[LDA] NbAl3 [P4/mmm]: mean atomic volume = 16.0 Å3/atom
[r2SCAN] GaSiO2(BO3) [P21]: mean atomic volume = 10.0 Å3/atom
[r2SCAN-L] LiCu2Si [Fm-3m]: mean atomic volume = 11.7 Å3/atom [lab value: volume 12.04 Å³/atom (diffraction)]
[HSE06] Pb4O2SBr2 [C2/m]: mean atomic volume = 26.4 Å3/atom